Computed values

Crystal & Space group & Case & Functional & Result & lab value \\
\hline
Rb$_{2}$ZnSiTe$_{4}$ & I-42m & - & r2SCAN & calculated lowest direct bandgap 1.619 eV & - \\
YAl$_{3}$N$_{4}$ & Pmm2 & - & HSE06 & calculated lowest direct bandgap 3.673 eV & - \\
Cu$_{2}$AlInO$_{4}$ & R-3m & - & CAM-B3LYP & calculated lowest direct bandgap 6.361 eV; VRH shear modulus G 52.69 GPa; aggregate Young's modulus Y (VRH) 142.2 GPa; elastic constant C$_{11}$ 212.1 GPa; elastic constant C$_{12}$ 97.46 GPa; elastic constant C$_{13}$ 102.8 GPa & - \\
Hg$_{2}$CdTe$_{3}$ & Imm2 & - & HSE06 & calculated lowest direct bandgap 0.411 eV & - \\
BaSrAl$_{2}$Ga$_{2}$O$_{8}$ & P-3 & biaxial ε$_{∥}$ = +0.5%, (0001) plane & DD-RSH-CAM & calculated lowest direct bandgap 7.450 eV & - \\
C$_{7}$Si & R3m & - & HSE06 & calculated lowest direct bandgap 4.309 eV & - \\
In$_{2}$GaAl$_{3}$Sb$_{6}$ & C222 & - & PBEsol+D3 & calculated lowest direct bandgap 0.540 eV & - \\
MgGa$_{4}$As$_{4}$Se & R3m & - & evGW0@r²SCAN & calculated lowest direct bandgap 1.464 eV & - \\
ZrSnO$_{4}$ & Cmmm & under an applied pressure of 2 GPa & PBEsol & calculated lowest direct bandgap 2.262 eV & - \\
zircon-type lutetium(III) phosphate & I4$_{1}$/amd & uniaxial strain ε = +3% along [001] & MVS & calculated lowest direct bandgap 7.132 eV & unstrained LuPO4 (I41/amd): optical gap 8.6 eV (host exciton creation energy) \\
Si$_{2}$CN$_{4}$ & Aea2 & [001]–[100] shear strain: +1.5% & GFN1-xTB (tight binding) & calculated lowest direct bandgap 4.050 eV & - \\
CsZnP & P-6m2 & - & DSH & calculated lowest direct bandgap 1.580 eV & - \\
1T-HfSe2 & P-3m1 & +3.38% shear strain between [11-20] and [1-100] & ωB97X & calculated lowest direct bandgap 6.255 eV & unstrained HfSe2 (1T, P-3m1): smallest direct gap 2.02 eV (reflectivity) \\
half-Heusler TiCoSb & F-43m & -1% uniaxial strain along [110] & HSE06 & calculated lowest direct bandgap 2.374 eV & - \\
chalcopyrite zinc silicon diarsenide & - & - & evGW0@PBEsol & calculated lowest direct bandgap 1.439 eV & smallest direct gap 2.12 eV (chalcopyrite, 300 K, A transition, pseudodirect material) \\
Al$_{4}$P$_{3}$As & R3m & - & LAK & calculated lowest direct bandgap 3.039 eV & - \\